Simulation summary

Al<sub>2</sub>Ga<sub>2</sub>Ag<sub>5</sub> in C2/m, monoclinic was studied in r2SCAN, where its electric field gradient (EFG) V<sub>zz</sub> at gallium nuclei equals 4.36 ×10²¹ V/m², its EFG asymmetry parameter η at the Ga site equals 0.83, its magnitude of e²qQ/h at the Ga site equals 18.0 MHz, its max. NQR freq. (Ga) equals 10.0 MHz, its electric field gradient (EFG) V<sub>zz</sub> at aluminum nuclei equals -1.07 ×10²¹ V/m² and its EFG asymmetry parameter η at the Al site equals 0.92.

Within r2SCAN, AlBa<sub>5</sub> in P4/mmm, tetragonal (remark: metallic, and in good metals electrons carry most of the heat) is found to have a K/μ of 1.52, a longitudinal sound velocity of 2.45 km s⁻¹, a transverse elastic wave velocity v<sub>t</sub> of 1.45 km s⁻¹, an average speed of sound of 1.61 km s⁻¹, a Debye temp. of 125 K and a κ<sub>ph</sub>,min of 0.20 W m-1 K-1.

A neutral Sc vacancy (site 2 of 2) in Y2Sc4AlN7 in R-3m (42-atom cell) was studied in HSE06, where its computed maximum bandgap in the neighbourhood of the Fermi energy equals 0.907 eV and its computed energy gap between occupied and unoccupied states equals 0.000 eV.

Within r2SCAN, AuNbB in Cmcm, orthorhombic is found to have a Bader partial charge averaged over Nb sites of 1.39 e, a Bader partial charge averaged over Au sites of -0.55 e and a Bader partial charge averaged over B sites of -0.84 e.

The neutral Ta vacancy in PdPtRuTa in Pmmm, orthorhombic (simulation box of 32 atoms) was studied in HISS, where its mean density of states in a window of roughly ±0.4 eV centred on E<sub>F</sub> equals 0.490 states/eV per atom.

CsO<sub>3</sub>I in R3m, rhombohedral was studied in SevenNet-0 (machine-learned potential), where its volume per atom equals 22 Å^3/atom. Measurements on CsO3I (R3m) find a volume of 20.37 Å³/atom (296 K, diffraction).

Within r2SCAN+rVV10 shifted to the HSE06 gap, GeS in P3m1, trigonal is found to have a long-wavelength index of refraction of 2.77, a clamped-ion dielectric permittivity ε(∞) of 7.67, a 589 nm refractive index of 3.04, a long-wavelength refractive-index anisotropy of 0.253, a Δn(589 nm) of 0.259 and an absorption threshold for vertical transitions at α = 1 μm⁻¹ of 2.78 eV. As measured, GeS (Pnma) has a refractive index of 3.48 (at 589 nm) and an electronic permittivity of 14.8 (along c).

Within r2SCAN, Ca2AuZn2P3 in P63/mmc is found to have an incompressibility of 76 GPa.

Within r2SCAN+rVV10, Sc<sub>5</sub>N<sub>4</sub> in R-3m, rhombohedral is found to have a formation energy from the elements of -2.0 eV per atom.

Within HSE06 + SOC, electron carriers in K<sub>2</sub>SbF<sub>5</sub> in Cmcm, orthorhombic is found to have a S at carrier concentration 1e+18 cm⁻³ and T = 300 K of -565 uV/K, a S at carrier concentration 1e+19 cm⁻³ and T = 300 K of -368 uV/K, a S at carrier concentration 1e+20 cm⁻³ and T = 300 K of -181 uV/K and a S at carrier concentration 1e+21 cm⁻³ and T = 300 K of -66 uV/K.

Within r2SCAN+rVV10, Ca<sub>4</sub>Sb<sub>2</sub>S(1 1 0) in I-42d, tetragonal (top layer Ca (out of CaSb), then Ca, Sb (out of CaSb) and S) is found to have a surface energy of 0.9 J m-2.

Ti in P6/mmm, hexagonal (under uniaxial strain of -1.2% in the [1-100] direction) was studied in HSE06 (remark: doubtful: the average over energy may be far from the value at the Fermi level itself, and can even change the other way), where its mean density of states in a window of roughly ±0.2 eV centred on E<sub>F</sub> equals 0.434 states/eV per atom.